First-principles data

r²SCAN gives Sr3Ag2Zn2 in C2/m, monoclinic (remark: metallic, and in good metals electrons carry most of the heat) a bulk over shear modulus of 2.74, a longitudinal sound speed of 3.11 km/s, a transverse sound speed of 1.54 km/s, a mean sound speed of 1.73 km/s, a Debye temperature of 167 K and a minimum lattice thermal conductivity of 0.36 W/(m K).

r²SCAN predicts that CaIr2Ga2 in I4/mmm has a states at Fermi level with spin-orbit coupling of 0.34 per eV per atom.

In the lab, CdTe (F-43m) at ambient pressure shows a highest zone-centre phonon of 141 cm⁻¹ (Raman scattering). HSE predicts that hexagonal cadmium telluride (under 4 GPa pressure) (remark: without LO-TO splitting) has a top optical phonon of 164 cm-1.

r2SCAN+rVV10 predicts that CeAgSb2 in P4/nmm has a field gradient Vzz (Ag) of -0.89 ×10²¹ V/m² and a field gradient's asymmetry (Ag) of 0.05.

HSE predicts that CaHfPt2Sn in I-4m2, tetragonal (keeping the CaTiPt2Sn lattice) has a calculated band gap of 0.00 eV.

PET-OMat-S (machine-learned potential) gives GaAl4N5 in R3m, rhombohedral (under 2 GPa pressure) a volume of 10.8 Å³/atom.

r2SCAN+rVV10 gives CuZnTe2 in I-42d, tetragonal a states at the Fermi level per eV per atom of its element (Cu 3d) of 0.56, a states at the Fermi level per eV per atom of its element (Zn 3d) of 0.024, a states at the Fermi level per eV per atom of its element (Te 5s) of 0.010 and a states at the Fermi level per eV per atom of its element (Te 5p) of 0.89.

r2SCAN+rVV10 gives a-As–Sb–Se (11 at.% As, 10 at.% Sb and 79 at.% Se) (remark: a learned potential made the glass) a density of 4.53 g/cm³.

r²SCAN gives Mn2FeGe3 in Cmmm, orthorhombic a shear modulus of 84 GPa and a Young's modulus of 206 GPa.

r2SCAN+rVV10 gives Co2NbTe2 in Pnma, orthorhombic a barrier to sliding of 1.71 meV/Å² and a barrier to sliding, at the harder gap if there are two of 1.71 meV/Å².

r²SCAN gives CeY2UO8 in Pmmm, orthorhombic an energy above hull of 8 meV/atom, a cohesive energy of 7.09 eV/atom, a density of 7.44 g/cm³ and a formation energy with spin-orbit coupling of -3.748 eV/atom.

r²SCAN predicts that Rb2LiCoH6 in P-3m1, trigonal (temperature: 300 K) has a lattice thermal conductivity of 4.0 W/(m K), a lattice thermal conductivity in 100 nm grains of 3.2 W/(m K), a lattice thermal diffusivity of 2.7 mm²/s and an isochoric heat capacity of 1.52 MJ/(m³ K).

r²SCAN predicts that the 99Ru Mössbauer spectrum of Sr4TiRuO8 in Cmmm has an isomer shift against Ru metal (Ru) of -0.21 mm/s, a quadrupole coupling (Ru) of 1.16 mm/s, a field gradient Vzz (Ru) of 15.0 ×10²¹ V/m² and a field gradient's asymmetry (Ru) of 0.00.

r²SCAN predicts that Fe2Pd4CuPt in Cmmm, orthorhombic has a lattice constant a of 5.492 Å, a lattice constant b of 7.419 Å, a lattice constant c of 5.518 Å, a density of 11.76 g/cm³, a mean distance to the nearest neighbour of 2.681 Å and a shortest distance from Pt to its first shell of neighbours of 2.703 Å.

r2SCANh gives CaZnAsI in R-3m, rhombohedral a calculated smallest direct gap of 1.635 eV.

r²SCAN predicts that La4CoZn3 in P4/mmm, tetragonal has an elastic constant (C11) of 77.6 GPa, an elastic constant (C12) of 33.6 GPa, an elastic constant (C13) of 37.8 GPa, an elastic constant (C33) of 75.0 GPa, an elastic constant (C44) of 30.7 GPa and an elastic constant (C66) of 34.5 GPa.

r2SCAN + spin-orbit coupling gives Ca8Mn5Ti3O24 in P4/mmm, tetragonal a spin magnetisation of 0.08 T.

r²SCAN gives Nb3CrMn2 in P4/mmm, tetragonal a log moment slope with log volume of 5.50 and a hydrostatic bulk modulus of 213 GPa.

r²SCAN gives Ba5PtN in C2/c, monoclinic a plasma frequency of 1.23 eV, a rms Fermi velocity of 2.40 ×10⁵ m/s, a resistivity times mean free path of 82.0 ×10⁻¹⁶ Ω m², a lowest plasma frequency of 1.06 eV, a highest plasma frequency of 1.37 eV and a resistivity times mean free path along best axis of 68.9 ×10⁻¹⁶ Ω m².

r2SCAN shifted to the HSE06 gap predicts that NaNpF4 in I41/amd, tetragonal has an onset of direct absorption at 1 per μm of 4.05 eV, a calculated onset above band gap of 0.58 eV, an onset of direct absorption at 10 per μm of 4.42 eV, a direct absorption at 589 nm of 0.00 per μm and an efficiency of an ideal solar cell 0.5 μm thick by direct absorption of 0.3 %.

Experiment gives Tb3Ga5O12 (Ia-3d) a = 12.34 Å (garnet) and a density of 7.13 g/cm³ (garnet, single crystal). GGA-PBEsol predicts that Tb3Ga5O12 in Ia-3d, cubic has a lattice constant a of 12.30 Å, a density of 7.256 g/cm³ and a mean distance to the nearest neighbour of 1.940 Å.

r2SCAN+rVV10 gives AgTeBr in P21/m an electron mass within layers of 0.20 m_e, an electron density of states mass of 0.53 m_e, an effective density of conduction states at 300 K of 9.7e+18 per cm³, a distance to the next conduction band of 0.92 eV, a hole mass of 0.80 m_e and a hole mass within layers of 0.76 m_e.

Measurements on WS2 (R3m) find a volume of 17.74 Å³/atom (diffraction). rev-vdW-DF2 gives 1T-WS2 in P-3m1 a volume of 17.9 Å³/atom.

GGA-PBEsol predicts that Cs2SeF2Cl4 in I4/mmm, tetragonal has a lowest optical phonon at the zone centre (negative if imaginary) of -28.74 cm⁻¹, a mean electronic relative permittivity of 3.065, a long-wavelength refractive index (mean over directions) of 1.751 and a birefringence (extraordinary less ordinary index) of -0.207.